First-principles data

According to hybrid DFT (HSE06), As2Ba3P4Sr3 in P-62m has a calculated E_gap of 1.14 eV.
At the hybrid DFT (HSE06) level, orthorhombic Cs2MoO4 shows a calculated smallest direct band-gap energy E_g,dir of 6.18 eV and a calculated energy gap including spin-orbit interaction of 6.18 eV.
At the r²SCAN+rVV10 level, Pm-3m FeNi3(100) on P42/nmc ZrO2(100), fit 3 shows a shortest film–substrate distance of 2.02 Å and an interface dipole potential of 1.65 eV.
According to DFT (r2SCAN), Sr2LaPd2 in P4/mbm has a bare Drude plasma energy of 2.54 eV, a minimum unscreened ħω_p over polarizations of 2.26 eV, a lowest plasmon frequency of 7.42 eV, a plasmonic FOM (−Re ε/Im ε) at 633 nm of 0.12, a solar absorptance of an opaque sample of 46 % and a visible light transmittance of a 10 nm film of 34 %.
According to DFT (r2SCAN), Nb2PdV in P4/mmm has an E_f of -0.12 eV per atom.
At the r²SCAN+U+rVV10 level, Cl9Cs3W2 in P63/mmc (temp. 300 K) shows a size of cubic forces relative to harmonic forces in per cent for classical thermal motion of 23, a four-phonon scattering as a percentage of all scattering of heat-carrying phonons of 12 and an off-diagonal contribution to lattice thermal conductivity in percent of 17.
According to r²SCAN+D3(BJ), a sheet of Y2CBr2 in R-3m (2 layers) (remark: doubtful) has an orientationally averaged effective hole mass (harmonic average) of 0.837 m0.
In experiments on unstrained NY (Fm-3m), the smallest direct gap is 1.45 eV (powder, optical absorption edge). At the hybrid DFT (HSE06) level, rock-salt NY (uniaxially strained by -0.75% along [001]) shows a calculated direct gap E_g,dir of 1.506 eV, an E_strain of 0.778 meV/atom and a uniaxial tensile stress (negative in compression) of -2.331 GPa.
According to r²SCAN+rVV10, KAg2ReBr8 in P-1 has a minimum Re–Br interatomic distance of 2.49 Å, a minimum Ag–Br interatomic distance of 2.65 Å and a minimum K–Br interatomic distance of 3.22 Å.
At the hybrid DFT (HSE06) level, CuPrSn in P63/mmc shows an intrinsic conductivity per unit relaxation time (σ/τ) at room temperature of 160 ×10¹⁸ per Ω m s, an intrinsic conductivity per unit relaxation time (σ/τ) at T = 600 K of 160 ×10¹⁸ per Ω m s and an intrinsic conductivity per unit relaxation time (σ/τ) at T = 900 K of 160 ×10¹⁸ per Ω m s.
According to DFT (r2SCAN), LiF2 in P-1 has an average volume per atom of 11.2 Å³ per atom.
According to hybrid DFT (HSE06), FeO8V3 in Cm has a magnitude of the largest Fe magnetic moment within atomic spheres of 3.94 μB, a magnitude of the largest V magnetic moment within atomic spheres of 0.72 μB and a magnitude of the largest O magnetic moment within atomic spheres of 0.14 μB.
At the DFT (r2SCAN) level, Lu5In3O in I4/mcm shows a phonon energy ħω below which 50% of the resistivity ρ(77 K) arises of 11 meV.
At the DFT (r2SCAN) level, HfIr5Sc4 in P4/mmm shows a Drude plasma energy ħΩ_p of 5.08 eV, an RMS Fermi velocity of 7.59 ×10⁵ m/s, a bulk resistivity × electron mean free path of 15.3 ×10⁻¹⁶ Ω m², a lowest Drude plasma frequency of 3.30 eV, a largest principal plasma frequency of 7.46 eV and an electrical resistivity times electron mean free path (ρ·λ) for transport along the best axis of 7.46 ×10⁻¹⁶ Ω m².
According to DFT (r2SCAN), SrHfWO6 in P-31c has a density of states effective mass for electrons of 2.1 m0, a CB effective density of states at room temperature of 7.9e+19 cm^-3, an energy separation to the next conduction band of 0.03 eV, an effective mass of holes of 3.5 m0, a density of states effective mass of holes of 6.9 m0 and an effective DOS N_v (T = 300 K) of 4.6e+20 cm^-3.
At the r²SCAN+U level, a (001)-oriented surface of HMnO7P2 in P21/c (top layer Mn, then HO4, from the bulk band edges) shows a surface ionization potential (IP) of 8.22 eV.